The Al$_\text{C}$–Si$_\text{C}$ complex in C (space group Fd$\bar{3}$m, cubic) was studied in HSE06, where its association energy (Al$_\text{C}$[+] + Si$_\text{C}$[0] -> (Al$_\text{C}$-Si$_\text{C}$)[+], positive if bound) equals 1.14 eV, its association energy (Al$_\text{C}$[0] + Si$_\text{C}$[0] -> (Al$_\text{C}$-Si$_\text{C}$)[0], positive if bound) equals -1.38 eV, its association energy (Al$_\text{C}$[-] + Si$_\text{C}$[0] -> (Al$_\text{C}$-Si$_\text{C}$)[-], positive if bound) equals -3.58 eV and its association energy (Al$_\text{C}$[-] + Si$_\text{C}$[0] + 2 e⁻ -> (Al$_\text{C}$-Si$_\text{C}$)[3-], positive if bound) equals -3.47 eV. HfTiMnPd (space group P4mm, tetragonal) was studied in r²SCAN+rVV10 (remark: doubtful: it includes the strain energy of another functional's geometry), where its formation energy from the elements equals -0.40 eV/atom. Holes in Ca2V2O7 (space group C2/m) was studied in HSE06 + SOC, where its highest power factor normalised by the relaxation time at 300 K equals 14 ×10¹⁰ W/(m K² s), its highest power factor normalised by the relaxation time at 600 K equals 20 ×10¹⁰ W/(m K² s) and its highest power factor normalised by the relaxation time at 900 K equals 21 ×10¹⁰ W/(m K² s). Within r2SCAN, the (0001) surface of FeNiCuGe2 (space group P3m1) (slab: large) is found to have a H adsorption energy (r2SCAN) of 0.39 eV. NaLuS$_{2}$ (space group R$\bar{3}$m, rhombohedral) (on the r2SCAN structure) was studied in an optimally tuned hybrid with spin-orbit coupling, where its calculated E$_{g}$ (direct) equals 5.10 eV. K4Be4AsP3 (space group Imm2) was studied in LDA (remark: doubtful), where its average electron effective mass equals 0.41 m₀. Within r2SCAN, Pt$_{6}$Ga$_{2}$B (space group Fm$\bar{3}$m, cubic) is found to have an electric field gradient V$_{zz}$ at Ga of 0.00 ×10²¹ V/m² and an electric field gradient V$_{zz}$ at B of 0.00 ×10²¹ V/m². Y$_{3}$SnTe$_{2}$ (space group C2/c, monoclinic) was studied in r²SCAN+rVV10, where its ω$_{p}$ equals 3.58 eV, its Fermi velocity v$_{F}$ (rms) equals 6.90 ×10⁵ m/s, its ρλ equals 27.0 ×10⁻¹⁶ Ω m², its minimum plasma energy ħω_p equals 3.40 eV, its Drude plasma energy (maximum over directions) equals 3.71 eV and its best-axis ρλ equals 25.3 ×10⁻¹⁶ Ω m². Within HSE06+D3, hexagonal La2O3 (space group P-3m1) is found to have a formation energy from the elements of -3.61 eV/atom. Experiment gives it a formation enthalpy of -1790 kJ/mol (A-type hexagonal, 298 K). a MoN/CdS (0001) stack was studied in r²SCAN with HSE06 band edges (remark: this method failed a lab check: a barrier's change between two contacts on one III–V crystal; this method failed a lab check: a barrier's change between two nitrides or other such compounds on Si or Ge), where its electron injection barrier equals 0.22 eV and its hole injection barrier equals 1.95 eV. V$_{2}$W (space group I4/mmm, tetragonal) (on the lattice of Nb2W) was studied in PBEsol, where its average DOS within approximately ±0.2 eV of the Fermi level equals 1.466 states/eV per atom, its Fermi-surface average of v$_{F}$ equals 3.077 10⁵ m/s, its Drude plasma energy ħω_p averaged over directions equals 5.279 eV, its free-carrier plasma energy in the ab plane equals 5.716 eV, its ω$_{p}$ ∥ c equals 4.273 eV and its ρ$_{0λ}$ averaged over transport directions equals 6.665 10⁻¹⁶ Ω m². Bi$_{3}$VO$_{7}$ (space group P$\bar{1}$, triclinic) was studied in r2SCAN, where its elastic shear modulus equals 26.7 GPa, its modulus of elasticity equals 64.3 GPa, its Poisson ratio equals 0.20, its crystallographic density D$_{x}$ equals 7.63 g cm⁻³, its incompressibility K equals 31.3 GPa and its universal anisotropy index (5G_V/G$_{R}$ + K$_{V}$/K$_{R}$ − 6) equals 0.97. Within r2SCAN, Mg$_{3}$IrIn$_{3}$ (space group P6$_{3}$/mmc, hexagonal) is found to have a CIELAB lightness L* of 84, a CIELAB a* of 2, a CIE b* of 0.00 and a chroma C* of 2. CaCo(PO$_{4}$)$_{2}$ (space group C2/m, monoclinic) was studied in r²SCAN+U, where its elastic shear modulus equals 37.3 GPa, its modulus of elasticity equals 93.4 GPa, its Poisson ratio equals 0.25, its crystallographic density D$_{x}$ equals 3.34 g cm⁻³, its incompressibility K equals 54.8 GPa and its universal anisotropy index (5G_V/G$_{R}$ + K$_{V}$/K$_{R}$ − 6) equals 1.7. Within r2SCAN, LaCu2Ge2 (space group I4/mmm) is found to have a Drude plasma frequency in the a direction of 4.9 eV and a Drude plasma energy ħω_p in the c direction of 5.4 eV. Within r²SCAN shifted to the HSE06 gap, RhAsP (space group P21/c) is found to have a n(0) of 4.55, an ε$_{∞}$ of 20.7, a n(589 nm) of 4.73, a Δn(λ → ∞) of 0.047, an optical anisotropy Δn (589 nm) of 0.464 and a direct absorption onset at α = 1 μm⁻¹ of 1.13 eV. A N$_\text{S}$ center in Ag$_{3}$SbSe$_{2}$S$_{2}$ (space group C2, monoclinic) (in the growth that favours it most) was studied in r²SCAN+rVV10 with HSE06 band edges, where its defect formation energy of the +1 charge state for E$_{F}$ at the valence band edge equals 3.40 eV, its defect formation energy of the 0 charge state for E$_{F}$ at the valence band edge equals 3.98 eV and its defect formation energy of the -1 charge state for E$_{F}$ at the valence band edge equals 4.23 eV. The (0001) surface of ZrAl8C7 (space group R-3m) was studied in r2SCAN, where its surface energy γ equals 1.20 J m⁻². Cu$_{2}$AuAl (space group Pmmn, orthorhombic) was studied in r2SCAN, where its K$_{0}$ equals 153 GPa. Within r2SCAN, ScRh2Zn (space group P4/mmm) is found to have an average volume per atom of 14.7 Å^3/atom. LaAu4Zn2 (space group I4/mmm) was studied in r2SCAN, where its Im ε$_{inter}$ at ħω = 0.5 eV equals 59, its Im ε$_{inter}$ at ħω = 0.75 eV equals 38, its Im ε$_{inter}$ at ħω = 1 eV equals 26, its Im ε$_{inter}$ at ħω = 1.25 eV equals 22, its Im ε$_{inter}$ at ħω = 1.5 eV equals 25 and its Im ε$_{inter}$ at ħω = 2 eV equals 20. The (11$\bar{2}$1) facet of LiY$_{6}$Al$_{3}$S$_{14}$ (space group P3, trigonal) was studied in r²SCAN+rVV10, where its surface energy γ equals 0.87 J m⁻². Cu$_{2}$Ge$_{3}$O$_{8}$ (space group C2/m, monoclinic) was studied in r2SCAN, where its formation energy relative to the convex hull equals 81 meV/atom, its cohesive energy of the solid equals 4.66 eV/atom and its crystallographic density D$_{x}$ equals 5.87 g cm⁻³. marcasite-type FeSe$_{2}$ (space group Pnnm, orthorhombic) was studied in HSE06, where its magnetic moment per atom equals 0.00 μB/atom. Within r²SCAN+U, SrZnVF$_{6}$ (space group P312, trigonal) is found to have a splitting between the top valence band and the next same-spin band of 0.00 eV. C$_{8}$H$_{9}$F$_{8}$N$_{4}$NiSb (space group P4/nmm, tetragonal) was studied in r²SCAN+rVV10, where its K$_{0}$ equals 43 GPa. Within MACE-MPA-0 (machine-learned potential), Zn$_{4}$InAlO$_{7}$ (space group P6$_{3}$/mmc, hexagonal) is found to have a lowest optical-branch frequency at the BZ center (negative for an imaginary mode) of 26.21 cm-1. MnGe (space group P6/mmm, hexagonal) was studied in AM05, where its magnetic moment per atom equals 0.96 μB/atom. As measured, MnGe (cubic B20 (FeSi type), P213) has a saturation moment per atom of 1 μB (ceramic, high-field magnetisation). LiSrAl3N4 (space group P-1) (on the r2SCAN structure) was studied in HSE06 with spin-orbit coupling, where its calculated band gap equals 4.10 eV. In experiments on it, the optical gap is 4.7 eV. Within r²SCAN+rVV10, LiBiGe3Te5 (space group R3m) is found to have a formation energy relative to the convex hull of 41 meV/atom, a cohesive energy of the solid of 3.14 eV/atom, a crystallographic density D$_{x}$ of 6.39 g cm⁻³ and a formation enthalpy with spin-orbit coupling of -0.224 eV/atom. Within r²SCAN+rVV10 with HSE06 band edges, Os (0001) deposited on HfO$_{2}$ (101) (tetragonal zirconia structure) is found to have an electron injection barrier of 2.81 eV. Within r2SCAN, CuGa$_{3}$As$_{2}$Te$_{2}$ (space group P$\bar{4}$m2, tetragonal) is found to have a hole Fröhlich polaron binding energy of 4 meV and a large-polaron binding energy for electrons of 2 meV.